DFT results

- AuRb(2 1 1) slab (Pm-3m, No. 221), AuRb termination above AuRb: r²SCAN out-of-plane displacement of outer rubidium atoms (positive away from the slab centre) 0.06 Å, out-of-plane displacement of outer gold atoms (positive away from the slab centre) -0.17 Å
- α-SrTa2O6(100)/cubic zinc selenide (110) interface: r2SCAN+rVV10 work of separation per unit area 0.88 J m⁻², smallest cross-interface atomic separation 2.04 Å, interface dipole -1.73 eV
- B-Ta2O5, sodium dopant on a tantalum site: DD-RSH-CAM ZPL (e⁻ capture at q = -3) 3.02 eV, lattice reorganization energy λ (e⁻ capture, initial q = -3) 2.15 eV, avg. phonon energy (e⁻ capture at q = -3) 62 meV, lower bound on the Huang–Rhys factor S for electron capture in charge state -3 34.5, classical activation energy for non-radiative electron capture by a centre of charge -3 0.09 eV
- Zn4CuAu (C2/m, No. 12): r²SCAN volume per atom 14.0 Å³ per atom
- ZnCu2Ca5 (I4/mcm, No. 140): r²SCAN magnitude of the Zn quadrupole coupling constant 3.63 MHz, highest nuclear quadrupole resonance frequency of zinc 1.09 MHz
- TiTlKF6 (P312, No. 149): r²SCAN Ti–F nearest-neighbor distance 1.88 Å, K–F nearest-neighbor distance 2.60 Å, Tl–F nearest-neighbor distance 2.82 Å
- VMnCo2 (P4/mmm): r²SCAN ħω_p (intraband, unscreened) 4.02 eV, minimum unscreened plasma energy over polarizations 3.89 eV, position of the lowest plasmon resonance 12.65 eV, absorptance averaged over the solar spectrum in the opaque limit 39 %, luminous transmittance of a 10 nm thick film 12 %, spectral width of the hyperbolic regime 0.00 eV
- ordered Hf0.25Zr0.75O2 (P1, No. 1): r²SCAN volume per atom 11.7 Å³ per atom
- MnAg2SbSe4 (Pmn21, No. 31): r2SCAN+rVV10 bare plasma frequency ω_pl 0.74 eV, Fermi-surface rms average of v_F 1.91 ×10⁵ m/s, resistivity–mean free path product (ρλ) 190 ×10⁻¹⁶ Ω m², minimum plasma frequency 0.39 eV, maximum plasma energy ħω_p 1.14 eV, resistivity × MFP along the best axis 88.5 ×10⁻¹⁶ Ω m²
- PtPd2NaSi2 (Imm2, No. 44): r²SCAN volume per atom 16.3 Å³ per atom
- V2SrO6 (C222, No. 21), negative charge carriers (e⁻): HSE06 + SOC thermopower S with 1e+18 carriers/cm³ at 300 K -672 μV K⁻¹, thermopower S with 1e+19 carriers/cm³ at 300 K -474 μV K⁻¹, thermopower S with 1e+20 carriers/cm³ at 300 K -282 μV K⁻¹, thermopower S with 1e+21 carriers/cm³ at 300 K -120 μV K⁻¹
- Bi3CuTi5 (P63/mcm, No. 193): r²SCAN ε_2 at 3 eV excluding the intraband (Drude) term 12, ε_2 at 5 eV excluding the intraband (Drude) term 13
- WCoGdNaO6 (P21, No. 4): r2SCAN+U valence-band separation E_v1 − E_v2 within the VBM spin channel 0.00 eV
- CrScO2 (P2/c, No. 13): HSE06 calculated E_gap 0.28 eV
- GaLa2N3 (C2/c, No. 15), gallium-on-lanthanum antisite, at (0.24, 0.21, 0.85), Wyckoff 8f, μ_i from equilibrium with the crystal's decomposition phases: r2SCAN with HSE06 band edges formation energy (E_F = E_g/2) 2.23 eV
- Nb4V12Au8C11 (P3m1): r²SCAN net magnetic moment μ 0.00 μB/atom
- Ni2BaGe2 (Cmcm, No. 63): r²SCAN worst-axis ρ_0λ 29.8 ×10⁻¹⁶ Ω m²
- AgYOS (R-3m, No. 166): PBEsol lowest q = 0 optical phonon frequency ν_opt (minus sign if imaginary) 77.40 cm-1
- AlZnAgSc (F-43m, No. 216): LDA lowest q = 0 optical phonon frequency ν_opt (minus sign if imaginary) 123.8 cm-1
- SnSe (I4/m, No. 87), +1.6% (001) biaxial strain: PBEsol volume per atom 32.5 Å³ per atom [measured: unstrained SnSe (Fm-3m): volume 27.27 Å³/atom (diffraction)]
- Ir3La8PTe4 (R-3m, No. 166): r2SCAN+rVV10 bare plasma frequency ω_pl 2.26 eV, Fermi-surface rms average of v_F 3.04 ×10⁵ m/s, resistivity–mean free path product (ρλ) 31.8 ×10⁻¹⁶ Ω m², minimum plasma frequency 2.03 eV, maximum plasma energy ħω_p 2.65 eV, resistivity × MFP along the best axis 24.0 ×10⁻¹⁶ Ω m²
- La2SeSF2 (P4mm, No. 99), at a temperature of 300 K: r²SCAN phonon thermal conductivity in the a direction inside one 100 nm grain 2.7 W m⁻¹ K⁻¹, κ_L along b in a single 100 nm grain 2.7 W m⁻¹ K⁻¹, lattice thermal conductivity κ_L of an individual 100 nm crystallite along the c axis 2.2 W m⁻¹ K⁻¹
- AgPt3Pd4 (C2/m, No. 12): r2SCAN + SOC magnetocrystalline anisotropy constant 3.04 MJ/m³, magnetocrystalline energy 0.33 meV per magnetic atom, hardness parameter κ 8.11, theoretical limit of the magnetic energy product (BH)_max 12 kJ/m³, spin-only saturation magnetization μ₀M_s 0.24 T
- SiN:H glass (46 at.% Si, 46 at.% N and 8 at.% H, ρ = 2.984 g/cm³): r2SCAN+rVV10 (remark: a learned potential made the glass; this method failed its lab check; its conductivities tend to be low) harmonic Allen-Feldman heat conductivity at 300 K 1.25 W m⁻¹ K⁻¹, thermal diffusivity D at T = 300 K 0.592 mm²/s
- ZrGeF6 (Cmme, No. 67): r2SCAN+rVV10 hull distance 43 meV atom⁻¹, cohesive energy (E_coh) 5.27 eV atom⁻¹, mass density 4.36 g/cm^3
- BiLaBaO4 (Imma, No. 74): r2SCAN shifted to the HSE06 gap refractive index n (λ → ∞) 2.11, high-frequency relative permittivity 4.46, n(589 nm) 2.19, optical anisotropy Δn in the long-wavelength limit 0.037, Δn at 589 nm 0.044, ν_d 19
- BeSiAsP (Cc, No. 9), vacancy on the phosphorus sublattice: r2SCAN with HSE06 band edges (+/0) charge transition level above the VBM 0.84 eV, (+/0) charge transition level below the CBM 0.87 eV, (0/−) charge transition level above the VBM 1.44 eV, (0/−) charge transition level below the CBM 0.27 eV
- HfTi2CrN4 (Cmmm, No. 65), [010] axis strained uniaxially by +1%: PBEsol density of electronic states g(E) within roughly 0.2 eV on either side of the Fermi level 0.411 states/eV per atom, spin polarisation in the vicinity of the Fermi level -14.06 %, maximum atom-resolved spin moment 1.489 μ_B, E_strain 1.608 meV atom⁻¹, tension-positive uniaxial stress 5.355 GPa
- La3Pd4Zn4 (Immm), neutral La vacancy, site 4j at 0.5 0 0.37, La-rich: r²SCAN E_f 2.92 eV
- AlCsBr4 (Pnma, No. 62), mobile holes (h⁺): HSE06 + SOC thermopower S with 1e+18 carriers/cm³ at 600 K 740 μV K⁻¹, thermopower S with 1e+19 carriers/cm³ at 600 K 541 μV K⁻¹, thermopower S with 1e+20 carriers/cm³ at 600 K 344 μV K⁻¹, thermopower S with 1e+21 carriers/cm³ at 600 K 154 μV K⁻¹
- ReLa3O6Cl3 (P63/m, No. 176): r²SCAN net magnetic moment μ 0.00 μB/atom
- Al4P3As (Pmm2): PET-OMat-S (machine-learned potential) (remark: without LO-TO splitting) highest optical phonon frequency at Γ 427 cm-1